We ran r2SCAN+rVV10 on 6R-tantalum(IV) sulfide (remark: metallic, and in good metals electrons carry most of the heat) and found that its K/μ is 1.44, its longitudinal sound velocity is 3.79 km s⁻¹, its shear-wave speed cs is 2.28 km s⁻¹, its average acoustic velocity is 2.52 km s⁻¹, its Debye temperature (ΘD) is 279 K and its κ_min is 0.64 W/(m K). Experiment gives TaS2 (2H, CDW state, P63/mmc) a Debye temperature of 249 K (single crystal, calorimetric, low-temperature specific heat).
We ran r2SCAN meta-GGA on yttrium fluoroselenide (space group No. 129) and found that its K/μ is 1.90, its longitudinal sound velocity is 5.38 km s⁻¹, its shear-wave speed cs is 2.99 km s⁻¹, its average acoustic velocity is 3.33 km s⁻¹, its Debye temperature (ΘD) is 380 K and its κ_min is 0.93 W/(m K).
We ran r2SCAN meta-GGA on Sr2Zn6Sn3 (space group P-62m) (remark: metallic, and in good metals electrons carry most of the heat) and found that its K/μ is 1.83, its longitudinal sound velocity is 3.81 km s⁻¹, its shear-wave speed cs is 2.14 km s⁻¹, its average acoustic velocity is 2.39 km s⁻¹, its Debye temperature (ΘD) is 250 K and its κ_min is 0.56 W/(m K).
We ran r2SCAN+rVV10 on C10H14Br2ClN (space group P-1) and found that its K/μ is 2.70, its longitudinal sound velocity is 3.02 km s⁻¹, its shear-wave speed cs is 1.51 km s⁻¹, its average acoustic velocity is 1.69 km s⁻¹, its Debye temperature (ΘD) is 230 K and its κ_min is 0.70 W/(m K).
We ran r2SCAN meta-GGA on Y3Zn2Al4 (space group C2/m) (remark: metallic, and in good metals electrons carry most of the heat) and found that its K/μ is 1.24, its longitudinal sound velocity is 5.97 km s⁻¹, its shear-wave speed cs is 3.72 km s⁻¹, its average acoustic velocity is 4.10 km s⁻¹, its Debye temperature (ΘD) is 444 K and its κ_min is 0.99 W/(m K).
We ran r2SCAN+U on Mn₃FeCr₂(PO₄)₆ (space group No. 1) and found that its K/μ is 2.90, its longitudinal sound velocity is 7.91 km s⁻¹, its shear-wave speed cs is 3.84 km s⁻¹, its average acoustic velocity is 4.32 km s⁻¹, its Debye temperature (ΘD) is 566 K and its κ_min is 1.7 W/(m K).
We ran r2SCAN+rVV10 on Ba3Sb4 (space group Fdd2) and found that its K/μ is 1.94, its longitudinal sound velocity is 3.10 km s⁻¹, its shear-wave speed cs is 1.72 km s⁻¹, its average acoustic velocity is 1.91 km s⁻¹, its Debye temperature (ΘD) is 167 K and its κ_min is 0.31 W/(m K).
We ran r2SCAN+rVV10 on Ta₂PtSe₆ (space group No. 12) (remark: metallic, and in good metals electrons carry most of the heat) and found that its K/μ is 2.00, its longitudinal sound velocity is 2.88 km s⁻¹, its shear-wave speed cs is 1.58 km s⁻¹, its average acoustic velocity is 1.76 km s⁻¹, its Debye temperature (ΘD) is 186 K and its κ_min is 0.42 W/(m K).
We ran r2SCAN meta-GGA on MgMnAu₂ (space group No. 225) (remark: metallic, and in good metals electrons carry most of the heat) and found that its K/μ is 3.15, its longitudinal sound velocity is 3.61 km s⁻¹, its shear-wave speed cs is 1.71 km s⁻¹, its average acoustic velocity is 1.92 km s⁻¹, its Debye temperature (ΘD) is 223 K and its κ_min is 0.59 W/(m K).
When Al₄Sb₃As (space group No. 215) is calculated with r2SCAN+rVV10, the K/μ is 1.77, the longitudinal sound velocity is 5.09 km s⁻¹, the shear-wave speed cs is 2.89 km s⁻¹, the average acoustic velocity is 3.22 km s⁻¹, the Debye temperature (ΘD) is 317 K and the κ_min is 0.66 W/(m K).
When Co₅AuS₈ (space group No. 216) is calculated with r2SCAN meta-GGA (remark: metallic, and in good metals electrons carry most of the heat), the K/μ is 2.40, the longitudinal sound velocity is 5.64 km s⁻¹, the shear-wave speed cs is 2.92 km s⁻¹, the average acoustic velocity is 3.27 km s⁻¹, the Debye temperature (ΘD) is 389 K and the κ_min is 1.0 W/(m K).
When BaSrAs₂ (space group No. 189) is calculated with r2SCAN+rVV10, the K/μ is 1.81, the longitudinal sound velocity is 3.91 km s⁻¹, the shear-wave speed cs is 2.20 km s⁻¹, the average acoustic velocity is 2.45 km s⁻¹, the Debye temperature (ΘD) is 227 K and the κ_min is 0.45 W/(m K).
When Sc6O5N (space group C2/m) is calculated with r2SCAN meta-GGA (remark: metallic, and in good metals electrons carry most of the heat), the K/μ is 1.53, the longitudinal sound velocity is 8.88 km s⁻¹, the shear-wave speed cs is 5.25 km s⁻¹, the average acoustic velocity is 5.82 km s⁻¹, the Debye temperature (ΘD) is 777 K and the κ_min is 2.2 W/(m K).
When Ta2Mn3Fe (space group P63/mmc) is calculated with r2SCAN meta-GGA (remark: metallic, and in good metals electrons carry most of the heat), the K/μ is 1.47, the longitudinal sound velocity is 5.17 km s⁻¹, the shear-wave speed cs is 3.09 km s⁻¹, the average acoustic velocity is 3.42 km s⁻¹, the Debye temperature (ΘD) is 427 K and the κ_min is 1.1 W/(m K).
We ran r2SCAN meta-GGA on Ta₄Nb₃Pt (space group No. 123) (remark: metallic, and in good metals electrons carry most of the heat) and found that its K/μ is 2.60, its longitudinal sound velocity is 4.73 km s⁻¹, its shear-wave speed cs is 2.39 km s⁻¹, its average acoustic velocity is 2.68 km s⁻¹, its Debye temperature (ΘD) is 307 K and its κ_min is 0.78 W/(m K).
We ran r2SCAN meta-GGA on Nb₃CSb (space group No. 63) (remark: metallic, and in good metals electrons carry most of the heat) and found that its K/μ is 2.35, its longitudinal sound velocity is 5.67 km s⁻¹, its shear-wave speed cs is 2.96 km s⁻¹, its average acoustic velocity is 3.31 km s⁻¹, its Debye temperature (ΘD) is 388 K and its κ_min is 1.0 W/(m K).